compound, symmetry, system, expt., theory, remark, result
orthorhombic Zr2HfSiO8, No. 71, -, -, r²SCAN, -, direction-averaged hole mass mh (harmonic mean) 1.725 m0
monoclinic UPb3Li2Se6, No. 12, -, -, r2SCAN+rVV10 shifted to the HSE06 gap, -, nb(589 nm) 3.04
HoOsB2, Pnma, -, -, r²SCAN, -, ε2 at 3 eV excluding the intraband (Drude) term 12; ε2 at 5 eV excluding the intraband (Drude) term 9.9
orthorhombic TaInZn2N4, No. 31, -, -, r²SCAN, -, single-crystal elastic constant C44 55.9 GPa; single-crystal elastic constant C55 57.4 GPa; single-crystal elastic constant C66 63.2 GPa
Be4CdZn3Te8, P3m1, -, -, PET-MAD-S 1.6 (machine-learned potential), -, single-crystal elastic constant C44 23.33 GPa; Hill-averaged Poisson ratio 0.265; polycrystalline longitudinal elastic wave velocity vl 3.980 km/s; polycrystalline transverse sound velocity 2.250 km/s; Debye temperature ΘD from the average sound velocity 250.3 K
amorphous Ge33Se53Te14, -, -, -, r2SCAN+rVV10, a learned potential made the glass, harmonic cV at 100 K 0.206 kJ/(kg K); harmonic cV at 150 K 0.246 kJ/(kg K); harmonic cV at 200 K 0.265 kJ/(kg K); harmonic cV at 250 K 0.276 kJ/(kg K); harmonic cV at 300 K 0.282 kJ/(kg K); harmonic cV at 400 K 0.289 kJ/(kg K)
MgCd4Te5, R3m, -, -, r2SCAN+rVV10 and r2SCAN, -, "k²_max (thickness-shear mode) 0.7 %; maximum e31,f 0.12 C m⁻²; energy-harvesting figure of merit FOM_max 0.2 GPa"
rhombohedral RhLuH6, No. 166, -, -, PBEsol, -, softest optical mode frequency at q = 0 (negative if unstable) 59.38 1/cm
tetragonal Fe4PrB4, No. 86, -, -, r²SCAN, -, electric field gradient Vzz at Fe -5.92 ×10²¹ V/m²; iron electric field gradient (EFG) asymmetry parameter 0.56; electric field gradient Vzz at B 1.15 ×10²¹ V/m²; boron electric field gradient (EFG) asymmetry parameter 0.26; B NQCC (absolute value) 1.13 MHz; highest NQR transition frequency for B 0.570 MHz
tetragonal SnIn4Ag3Sr2, No. 115, -, -, r²SCAN, "metallic, and in good metals electrons carry most of the heat", longitudinal speed of sound 3.24 km/s; transverse sound velocity 1.50 km/s; average acoustic velocity 1.69 km/s; TD 170 K; minimum lattice thermal conductivity κ_min 0.40 W m-1 K-1
trigonal Sn2Zr4CN(11-20) slab, No. 164, 5.0 Å thick layer, -, r2SCAN+rVV10+SOC, doubtful: it includes the strain energy of another functional's geometry, γ_surf 1.95 J/m²
post-perovskite MgGeO3, Cmcm, "+2% biaxial strain in the (010) plane, other dimensions held", "unstrained MgGeO3 (Pbca): optical gap = 5.68 eV (polycrystal, 295 K, diffuse reflectance)", DD-RSH-CAM, -, computed min. direct gap 5.940 eV
Ca6ZnGa, I4/mmm, "(100) surface, 7.8 Å film", -, PBEsol, -, computed bandgap energy 0.00 eV
orthorhombic PdAsSe, No. 29, -, PdAsSe (P213): volume = 18.87 Å³/atom (diffraction), r²SCAN, -, atomic volume 19.3 Å³/atom
rhombohedral PbLiSeI, No. 160, -, -, r²SCAN, -, "Eg (r2SCAN, no SOC) 1.91 eV"
hexagonal Ni3Hf3Ge2Si, No. 189, -, -, r²SCAN, -, atomic volume 14.9 Å³/atom